The measured first electron affinity of cobalt is 0.66 eV.

What is the first electron affinity of mercury? It is zero or negative, since the atom doesn't bind an extra electron.

Ytterbium has no positive first electron affinity: its atomic anion is unbound.

What is the first electron affinity of arsenic? It is 0.80 eV.